DFT results

lithium cobalt selenide (LiCoSe₂) (R3̄m) was studied in PET-OMAD-S (machine-learned potential), where its volume equals 16.2 Å^3/atom.
Within r2SCAN+rVV10, lithium magnesium cobalt oxide (Li₃Mg₂Co₃O₈) (R3̄m) is found to have a net magnetic moment μ of 0.00 μ_B/atom.
Within HSE06, chromium vanadium fluoride (CrVF₆) (R3̄) is found to have a calculated VBM–CBM gap of 3.68 eV.
Hf4CoP (I422) was studied in r²SCAN, where its density equals 12.51 g cm⁻³, its formation energy ΔEcp relative to the most competing phases equals 57 meV/atom, its E_coh per atom equals 6.25 eV per atom and its electronic density of states at the Fermi level N(EF) equals 0.98 per eV per atom.
Within PBEsol, cadmium mercury fluoride (Cd₂HgF₆) (P3̄m1) (+3% equibiaxial strain in (0001), other strain components zero) is found to have a directionally averaged hole effective mass (harmonic mean) of 7.137 mₑ, a strain-induced change in total energy of 13.88 meV/atom and a mean in-plane stress (negative in compression) of 5.607 GPa.
Within r²SCAN, sulvanite-type Cu₃TaSe₄ (P4̄3m) (temperature: 600, doping: 20) is found to have a p-type power factor along the optimal axis relative to the polycrystalline average of 1.00.
barium silicide (BaSi₄) (I4/mmm) (fixed BaAl₄ cell) was studied in PBEsol, where its phonon-limited in-plane resistivity ρab at 300 K equals 17.22 micro-ohm cm, its ρph(300 K) along c equals 88.54 micro-ohm cm, its dimensionless electron–phonon coupling λel-ph equals 1.005 and its electron mean free path at 300 K equals 4.858 nm.
CaIn₄I₄Br₂ (P4/mnc) was studied in r2SCAN+rVV10, where its calculated smallest direct gap equals 1.58 eV.
As₂AlB₃N₆ (P3m1) was studied in PBE+D3(BJ), where its lattice constant a equals 2.670 Å, its c-axis length equals 21.12 Å, its density equals 3.735 g cm⁻³ and its mean nearest-neighbor separation equals 1.717 Å.
Within AM05, rutile-type MgH₂ (ε_[110] = +0.5%, uniaxial) is found to have a calculated smallest valence-to-conduction band gap at the same k-point of 4.359 eV.
Within VASP (PBEsol with hybrid band edges), Zn-doped GaAs (10^19.15 cm⁻³) grown at 600 °C with an anion share of 0.7 (remark: in holes, at the solubility limit) is found to have a log10 of the doping limit in cm⁻³ of 19.71.
Within r²SCAN, rubidium thallium oxide (RbTlO₂) (R3̄m) is found to have a formation energy of -1.12 eV per atom.
zincblende SiC (pressure: 8 GPa) was studied in GW (G0W0@PBE), where its calculated smallest valence-to-conduction band gap at the same k-point equals 5.678 eV. In experiments on SiC (3C, F-43m) at ambient pressure, the smallest direct gap is 6.0 eV (298 K).
Ruddlesden-Popper K₃Mn₂F₇ was studied in r2SCAN+U fit to orders, where its magnon bandwidth W from a fit to the energies of magnetic configurations equals 11 meV, its Curie-Weiss temperature from energy mapping equals -113 K, its magnon speed from a fit to the energies of magnetic configurations equals 4.5 km s⁻¹ and its MFA antiferromagnetic transition temperature T_N by energy-mapping analysis equals 106 K.
antiperovskite Sr₃PbO was studied in PBEsol, where its bulk modulus equals 47 GPa.
Within PBEsol, WVN2 (P-6m2) (on the lattice of TaVN2) is found to have a mean nearest-neighbor separation of 2.130 Å and an average of the 6 shortest interatomic distances from the W site of 2.158 Å.
ordered Hf₀.₅Zr₀.₅Se₂ (I4̄m2) (ε_[001] = -1.5%, uniaxial) was studied in PET-OMat-S+D3(BJ) (machine-learned potential), where its volume equals 24.9 Å^3/atom.
cubic BAs (F4̄3m) (under biaxial strain of +3% in the (001) plane) was studied in GFN1-xTB (tight binding), where its volume equals 13.6 Å^3/atom. As measured, unstrained BAs (F-43m) has a volume of 13.63 Å³/atom (diffraction).
lanthanum platinum silicide (LaPtSi) (I4₁md) was studied in PBE, where its formation energy equals -1.15 eV per atom.
thulium nickel boride (TmNi₄B₄) (P4₂/n) was studied in PBE, where its density equals 7.90 g cm⁻³, its formation energy ΔEcp relative to the most competing phases equals 69 meV/atom and its electronic density of states at the Fermi level N(EF) equals 0.50 per eV per atom.
Within vdW-DF-cx, cubic SrF₂ (under biaxial strain of -0.75% in the (110) plane) is found to have a strain-induced change in total energy of 0.698 meV/atom and a mean in-plane stress (negative in compression) of -0.974 GPa.
B3 ZnO (under biaxial strain of +1.5% in the (001) plane) was studied in PBEsol on HSE06 bands + spin-orbit coupling, where its orientation-averaged electron mobility at 300 K equals 314.8 cm²/(V s), its average in-plane electron mobility at 300 K (strain plane) equals 313.9 cm²/(V s) and its out-of-plane electron mobility at 300 K under in-plane strain equals 316.4 cm²/(V s). Experimentally, unstrained ZnO (adamantine, P63mc) has an electron mobility of 200 cm²/(V s) (300 K, Hall mobility).
Within r2SCAN+rVV10, KPaO3 (Pm-3m) is found to have a lowest optical phonon frequency of 110 cm⁻¹, a maximum zone-center phonon frequency with LO-TO splitting of 737 cm⁻¹ and a frequency of K vibrating in phase with its periodic images of 116 cm⁻¹.
Within HSE06@PBE, rocksalt NaBr (Fm3̄m) is found to have a calculated VBM–CBM gap of 5.34 eV. Experimentally, it has a band gap of 7.1 eV.
Within r2SCAN+rVV10, cesium holmium sulfide (CsHoS₂) (P6₃/mmc) (remark: 4f moments left out) is found to have a net magnetic moment μ of 0.00 μ_B/atom.
Within r2SCAN+rVV10, CuMnP₂S₆ (C2) is found to have a mh* along the heaviest direction of 4.49 mₑ, an energy separation between the highest and second-highest valence bands at the VBM k-point of 0.41 eV, a minimum energy separation to the next conduction band for states near the CBM of 1.57 eV, a smallest separation ΔE_min to the next band for near-edge hole states of 0.05 eV, a splitting between the spin-up and spin-down conduction band minima of 0.00 eV and an abs(Ev↑ − Ev↓) of 0.00 eV.
hexagonal TiB₂ (-4.5% equibiaxial strain in (0001), other strain components zero) was studied in r²SCAN, where its bulk resistivity × MFP, c direction equals 22.34 10⁻¹⁶ Ω m², its strain-induced change in total energy equals 88.65 meV/atom and its mean in-plane stress (negative in compression) equals -40.95 GPa.
Within PBEsol, zinc-blende ZnSe (F-43m) (-1.5% biaxial strain in the (001) plane) is found to have a CBM effective mass of 0.09 mₑ. Experimentally, unstrained ZnSe (cubic, F-43m) has an electron mass of 0.16 m_e.
Within r²SCAN, CaCdC₂O₆ (R3̄) is found to have a directionally averaged hole effective mass (harmonic mean) of 2.012 mₑ.
Within r2SCAN+rVV10, beryllium aluminum sulfide (BeAl₂S₄) (I4̄) is found to have a formation energy of -1.25 eV per atom.
Rb2PtC2 (P-3m1) (on the lattice of K2PtC2) was studied in r²SCAN, where its calculated smallest valence-to-conduction band gap at the same k-point equals 1.389 eV.
Within PBE+D3(BJ), a 2D slab of zirconium telluride (ZrTe₂) (P3̄m1) (1L nanosheet) is found to have a cleavage energy of 0.56 J m⁻².